Simulation summary

When unstrained In2O3 (Ia-3) is measured, the electron mass is 0.3 m_e (density-of-states).
Task: estimate the PBE result for Rh2O3(II)-type In₂O₃ (under +4.5% shear between [010] and [100]).
Answer: average electron effective mass 0.13 m_e

Q: What does PBE give for hexagonal La₂O₂S [No. 164] ((0001) plane strained biaxially by +2.4%)?
A: The average electron effective mass is 1.09 m_e.

Task: estimate the LDA result for TiSi₃C₄ [No. 115] (remark: doubtful).
Answer: average electron effective mass 0.38 m_e

Q: What does r2SCAN give for KMgP [P4/nmm]?
A: The average electron effective mass is 0.25 m_e.

Q: What does r2SCAN give for cubic BAs [No. 216] (+3% biaxial strain parallel to (001), zero out-of-plane strain)?
A: The average electron effective mass is 0.30 m_e.

As measured, Ga0.5In0.5P (alloy, F-43m) has an electron mass of 0.092 m_e (film, optically detected cyclotron resonance).
Q: What does LDA give for ordered Ga₀.₅In₀.₅P [No. 115]?
A: The average electron effective mass is 0.07 m_e.

Task: estimate the LDA result for Ga3AlSb4 [R3m] (remark: doubtful: the gap is so narrow that the bands may be inverted).
Answer: average electron effective mass 0.02 m_e

Task: estimate the r2SCAN result for MgAl₂Te₄ [No. 166].
Answer: average electron effective mass 0.23 m_e

Task: estimate the non-SCC DFTB+LJ (tight binding) result for a two-dimensional crystal of rhombohedral BN (1 ML).
Answer: average electron effective mass 0.53 m_e

Q: What does PBEsol give for InBAlN₃ [No. 4]?
A: The average electron effective mass is 0.37 m_e.

Task: estimate the WC result for B₂NP [No. 26].
Answer: average electron effective mass 0.38 m_e

Task: estimate the PBE result for Mg₂H₃F [No. 74].
Answer: average electron effective mass 0.66 m_e

Q: What does r²SCAN+D3(BJ) give for CsCl-type CsBr (4 GPa)?
A: The average electron effective mass is 0.48 m_e.

As measured, CuI (F-43m) has an electron mass of 0.3 m_e (from emission band temperature shift, exciton-electron collision emission).
Q: What does r²SCAN+rVV10 give for CuI [No. 164]?
A: The average electron effective mass is 0.25 m_e.

Task: estimate the PBEsol result for ordered In₀.₅Sc₀.₅N [No. 115].
Answer: average electron effective mass 0.27 m_e

Task: estimate the LAK result for ordered Ge₀.₄Si₀.₆ [No. 12] ((001) plane strained biaxially by +2.4%).
Answer: average electron effective mass 0.27 m_e